NbTa2C3 (P-3m1) / PBEsol / volume 11.0 Å^3/atom
Cs2NaVCl6 (Fm-3m) / PBEsol / volume 26.8 Å^3/atom; vs expt.: volume 27.72 Å³/atom (296 K, diffraction)
graphite (carbon) (P63/mmc), uniaxial strain ∥ [11-20]: -3% / GFN1-xTB (tight binding) / volume 8.4 Å^3/atom; vs expt.: unstrained C (P63/mmc): volume 8.82 Å³/atom (diffraction)
La4Th (R-3m) / r²SCAN+rVV10 / volume 34.6 Å^3/atom
Li9Mn2P4Cl (I4/m) / r²SCAN+rVV10 / volume 15.6 Å^3/atom
Nb2VCN2 (P-6m2) / MACE-MPA-0 (machine-learned potential) / volume 10.4 Å^3/atom
Nb2CoB2 (P4/mbm) / r²SCAN / volume 11.3 Å^3/atom
cuprite dicopper oxide / PBEsol / volume 12.6 Å^3/atom; vs expt.: volume 12.97 Å³/atom (diffraction)
Ga2InP3 (P3m1) / PET-OMAD-S (machine-learned potential) / volume 21.9 Å^3/atom
Cs3FeO(PO4) (Ama2) / r²SCAN+U / volume 21.8 Å^3/atom
LiCrSnSe4 (P2/m) / r²SCAN+rVV10 / volume 22.3 Å^3/atom
K4Au3 (I-43d) / PBE / volume 36.9 Å^3/atom